Calculated properties

CdTiO3 (P-1), in the CuTiO3 lattice | LDA+U | theoretical band gap: 2.93 eV; vs experimental value: unstrained CdTiO3 (Pnma): band gap 2.8 eV (powder, diffuse reflectance)
Na3Tl3CaCl8 (R-3m) | HSE06 hybrid DFT | theoretical band gap: 3.83 eV
C10H19NO (P21) | HSE06 hybrid DFT | theoretical band gap: 6.42 eV
Ba2SnS5 (P21/c) | HSE06 hybrid DFT | theoretical band gap: 3.00 eV; vs experimental value: Ba2SnS5 (orthorhombic): band gap 2.38 eV
Sr5ZnP4 (Cmcm), ISPIN = 1 | r2SCAN meta-GGA | theoretical band gap: 0.00 eV
CaEuReH6 (F-43m) | HSE06 hybrid DFT | theoretical band gap: 0.79 eV
Cr4Se5S3 (Cm) | HSE06 hybrid DFT (remark: doubtful: a missing or small moment may come from starting with too little spin, or none) | theoretical band gap: 0.74 eV
PbSe3 (P21/m) | GW (G0W0 from HSE06) | theoretical band gap: 0.66 eV
Pb3CdS4 (Pmn21) | HLE17 | theoretical band gap: 1.20 eV
monoclinic ScOF, under biaxial strain of +2% in the (001) plane | HSE06 hybrid DFT | theoretical band gap: 6.14 eV
Sr3PbNiO6 (R-3c) | HSE06 hybrid DFT | theoretical band gap: 2.18 eV
ZnNpF6·3H2O (C2/c) | HSE06 hybrid DFT | theoretical band gap: 3.90 eV
antifluorite K2Se | HSE06 hybrid DFT | theoretical band gap: 2.98 eV
NiICl4 (C2/c) | r2SCAN+U+rVV10 | theoretical band gap: 0.00 eV
AgInTe2O8 (C2/m), +1.5% biaxial strain in the (001) plane | r2SCANh | theoretical band gap: 1.20 eV
Ga4OSe5 (P1) | r2SCAN meta-GGA | theoretical band gap: 1.56 eV
Ba2CrF6 (Cmce) | HSE06 hybrid DFT | theoretical band gap: 4.10 eV
Cu4ZrSnS6 (Cm) | revM11 | theoretical band gap: 5.84 eV
SrZn2AsN (Cmcm) | HSE06 hybrid DFT | theoretical band gap: 0.68 eV
CsSi8H (P21/m) | HSEsol | theoretical band gap: 0.80 eV
Ba4LuRe2O12 (R-3m) | HSE06 hybrid DFT | theoretical band gap: 0.20 eV
Zn4STe3 (C2/m) | HSE06 hybrid DFT | theoretical band gap: 0.00 eV
AlGeO3 (P-31m) | r2SCAN meta-GGA | theoretical band gap: 4.03 eV
MgRh5 (P-62m), -1% biaxial strain in the (0001) plane | HSE03 | theoretical band gap: 0.00 eV